Computed values

1. ordered Mg0.5Zn0.5O [Pmc2_1], [001], [100] shear strain component = +3%: HSE06@PBE theoretical E_g^dir 3.828 eV; vs experimental value: Mg0.5Zn0.5O (alloy, P63mc): band gap = 4.5 eV (film)
2. RbTlMg2F6 [P4/mmm]: DFT (PBEsol) calculated density 5.607 g/cm^3, average nearest-neighbor distance 2.198 angstrom, a 4.061 angstrom, c-axis lattice parameter 8.125 angstrom, average distance from the Tl site to its 12 nearest neighbors 2.880 angstrom
3. BiSnSe2Br [C2/m]: r2SCAN+rVV10 lowest optic-mode frequency ω_opt,min 11 1/cm, highest Γ-point phonon frequency including LO–TO splitting 179 1/cm
4. 2H-AlN: GW (G₀W₀@PBE) theoretical band gap 5.64 eV; vs experimental value: band gap = 6.2 eV (2H, direct)
5. CsBaIF2 [I4mm]: DFT (r2SCAN) (remark: without LO-TO splitting) ω_max(Γ) 250 1/cm
6. Li2MnZr2Br12 [P-31m]: PBEsol, quasi-harmonic to first order PBEsol coefficient of linear thermal expansion (CLTE) at 300 K, averaged over the three axes 41.0 ppm/K, thermodynamic Gruneisen parameter γ_th from PBEsol at T = 300 K 1.26, PBEsol thermal pressure coefficient at 300 K 1.77 MPa/K
7. cuprite Cu2O, under biaxial strain of +1.6% in the (110) plane: rigid-ion Morse (force field) lowest zone-centre optic mode frequency (negative when imaginary) -29.79 1/cm
8. Ni5PtAl4 [R-3m], NM calculation: DFT (r2SCAN) calculated density 8.25 g/cm^3, cohesive energy 4.94 eV atom⁻¹, D(E_F) 0.53 per eV per atom
9. ε-ZrH2 [I4/mmm]: DFT (PBEsol) bulk modulus B_0 141 GPa; vs experimental value: bulk modulus = 125 GPa
10. AlB2N3 [I-4m2], under biaxial strain of -0.8% in the (001) plane: MACE-MPA-0+D3(BJ) (machine-learned potential) mean atomic volume 7.2 Å³/atom
11. Ti2TaC2N [P-3m1], constrained to the Hf2TaC2N lattice: DFT (r2SCAN) average DOS within approximately ±0.2 eV of the Fermi level 0.385 states/eV per atom
12. PdZr2Se2S4 [R-3m]: r2SCAN+rVV10 magnetic moment per atom 0.00 μB/atom